Ta$_{2}$WMoC$_{4}$ (Pmm2); DFT-PBEsol (remark: without LO-TO splitting); highest optical phonon frequency at Γ: 649 cm^-1
Cs$_{4}$SrPu$_{3}$O$_{12}$ (Im$\bar{3}$m); DFT-r2SCAN; magnetisation μ$_{0M}$: 0.20 T
Cs$_{3}$BAs$_{2}$ (C2/c), at 300 K; r2SCAN+rVV10; median free path of the heat carriers: 11 nm; thermal-conductivity-weighted median phonon group velocity: 1.3 km/s; κ-weighted median phonon relaxation time: 7.6 ps
Sr$_{2}$V(PO$_{4}$)$_{3}$ (C2/c); r2SCAN shifted to the HSE06 gap; long-wavelength refractive index: 2.04; high-frequency dielectric constant: 4.16; refractive index n (λ = 589 nm): 2.38; birefringence in the long-wavelength limit: 0.103; birefringence Δn at 589 nm: 0.212; direct absorption onset at α = 1 μm⁻¹: 2.28 eV
BaMg$_{3}$Ag (P6$_{3}$/mmc); DFT-r2SCAN; imaginary part of the dielectric constant due to interband transitions at 0.5 eV: 61; imaginary part of the dielectric constant due to interband transitions at 0.75 eV: 33; imaginary part of the dielectric constant due to interband transitions at 1 eV: 30; imaginary part of the dielectric constant due to interband transitions at 1.25 eV: 23; imaginary part of the dielectric constant due to interband transitions at 1.5 eV: 18; imaginary part of the dielectric constant due to interband transitions at 2 eV: 13
Ba$_{4}$AlSb$_{4}$ (P4$_{2}$/nmc); r2SCAN+rVV10; real dielectric function ε$_{1}$(633 nm): 8.0; imaginary part of the dielectric function at 633 nm: 5.0
BiLiNpS4 (Imma); r2SCAN+rVV10; shortest Li–S bond length: 2.54 angstrom; shortest Np–S bond length: 2.67 angstrom; shortest Bi–S bond length: 2.81 angstrom
TiNbGe$_{2}$Sb$_{2}$ (P4mm); DFT-r2SCAN (remark: metallic, and in good metals electrons carry most of the heat); Pugh ratio (K/G): 1.33; P-wave velocity V$_{P}$: 5.55 km/s; shear-wave speed c$_{s}$: 3.40 km/s; average sound speed v$_{avg}$: 3.76 km/s; T$_{D}$: 419 K; minimal lattice thermal conductivity (k$_{min}$): 0.97 W/m-K
HfCoCuSi2 (I-4m2); DFT-PBEsol; c$_{33}$: 283.9 GPa; c$_{44}$: 90.60 GPa; Poisson's ratio from the Hill-averaged bulk and shear moduli: 0.314; polycrystalline longitudinal sound velocity: 5.688 km/s; shear sound speed (polycrystalline): 2.963 km/s; θ$_{D}$ from the mean sound velocity: 415.5 K
LuSc$_{3}$O$_{6}$ (P1); DFT-r2SCAN; formation energy per atom: -3.85 eV/atom
Fm-3m TiN(100) on F-43m BN(110); r2SCAN+rVV10 with HSE06 band edges (remark: this method failed a lab check: a barrier's change between two metals on one substrate); n-type barrier height: 1.73 eV; p-type barrier height: 4.06 eV
Y$_{11}$Mg$_{9}$Pt$_{4}$ (Cmmm); DFT-r2SCAN; volume per atom: 25.3 Å³/atom
BiInS (Pnma); r2SCAN+rVV10 shifted to the HSE06 gap; computed absorption edge offset above E$_{g}$: 0.32 eV; direct absorption onset at α = 10 μm⁻¹: 1.75 eV; direct optical absorption coefficient α at λ = 589 nm: 16 per μm; ideal solar cell efficiency η (thickness L = 0.5 μm, direct absorption): 23.1 %
Y$_{2}$PtSi$_{3}$ (P6/mmm); DFT-r2SCAN; EFG V$_{zz}$ (Si): -1.41 ×10²¹ V/m²
C$_{16}$H$_{28}$Cl$_{2}$Pt (P$\bar{1}$); r2SCAN+rVV10; volume per atom: 8.2 Å³/atom; vs expt.: volume 8.94 Å³/atom (293 K, diffraction)
Sr$_{2}$MgTeO$_{6}$ (C2/m), Te antisite on the Mg site ($\mathrm{Te_{Mg}}$); r2SCAN with HSE06 band edges (remark: further charges may be stable); charge-state transition level (2+/4+) referenced to the VBM: 1.86 eV; charge-state transition level (2+/4+) under the CBM: 2.73 eV